{"compound": "AlYS₃", "space_group": "Pnma", "method": "r²SCAN", "volume [Å³ per atom]": 21.1}
{"compound": "Hg3BeSeTe3", "space_group": "Pmm2", "method": "PET-MAD-S 1.6+D3(BJ) (machine-learned potential)", "volume [Å³ per atom]": 29.9}
{"compound": "HfSn₂Te₆", "space_group": "C2/m", "method": "rev-vdW-DF2", "volume [Å³ per atom]": 32.6}
{"compound": "Ga₂Zn₂Sr", "space_group": "I4/mmm", "method": "r²SCAN", "volume [Å³ per atom]": 20.1}
{"compound": "ZnSe", "space_group": "P63/mmc", "method": "optB88-vdW", "volume [Å³ per atom]": 19.8, "experiment": "ZnSe (F-43m): volume = 22.76 Å³/atom (diffraction)"}
{"compound": "Zn₂PtTi", "space_group": "Fm3̄m", "system": "spin polarisation off", "method": "r²SCAN", "volume [Å³ per atom]": 14.3}
{"compound": "NiPtCu", "space_group": "P4/nmm", "method": "r²SCAN", "volume [Å³ per atom]": 12.5}
{"compound": "PdNa₂H₆", "space_group": "Fm3̄m", "system": "+1% strain applied along the [001] axis", "method": "PET-MAD-S 1.6 (machine-learned potential)", "volume [Å³ per atom]": 10.8}
{"compound": "SnGaTi₄", "space_group": "P6̄m2", "method": "r²SCAN", "volume [Å³ per atom]": 17.2}
{"compound": "TlLiCsI₃", "space_group": "Cmcm", "method": "r²SCAN+rVV10", "volume [Å³ per atom]": 42.4}
{"compound": "Cu₃Pd₂La", "space_group": "P6/mmm", "method": "r²SCAN", "volume [Å³ per atom]": 16.6}
{"compound": "CdBaO₂", "space_group": "P3₁21", "method": "r²SCAN", "volume [Å³ per atom]": 19.6, "experiment": "CdBaO2 (Pnma): volume = 16.86 Å³/atom (diffraction)"}
{"compound": "Bi₃In₃Sc₁₀", "space_group": "P6̄2m", "method": "r²SCAN", "volume [Å³ per atom]": 24.1}
{"compound": "Al₆Ba₄O₁₂Te", "space_group": "I4̄3m", "method": "r²SCAN+rVV10", "volume [Å³ per atom]": 19.1}
{"compound": "PtCoSi", "space_group": "F4̄3m", "method": "r²SCAN", "volume [Å³ per atom]": 13.8}
{"compound": "Ga₃In₄P₆Sb", "space_group": "R3m", "method": "r²SCAN", "volume [Å³ per atom]": 24.6}
{"compound": "Mo₄Al₃TaNb₈", "space_group": "Pm3̄m", "method": "PBEsol", "volume [Å³ per atom]": 16.6}
{"compound": "Zn₂SiTe₄", "space_group": "P4̄2m", "method": "r²SCAN+rVV10", "volume [Å³ per atom]": 31.1}
{"compound": "CaPd7Ge2", "space_group": "I4/mmm", "method": "r²SCAN", "volume [Å³ per atom]": 16.7}
{"compound": "SrPd2Ge", "space_group": "Pmmn", "method": "r²SCAN", "volume [Å³ per atom]": 21.9}
{"compound": "Mn₂NaTe₄", "space_group": "R3̄m", "method": "r²SCAN+rVV10", "volume [Å³ per atom]": 26.2}
{"compound": "AuLa₂Ge", "space_group": "P2₁/m", "method": "r²SCAN", "volume [Å³ per atom]": 27.9}
{"compound": "Cu₄Si₃", "space_group": "Amm2", "method": "r²SCAN", "volume [Å³ per atom]": 13.8}
{"compound": "Rh₃HoB₂", "space_group": "P6/mmm", "method": "r²SCAN", "volume [Å³ per atom]": 13.0}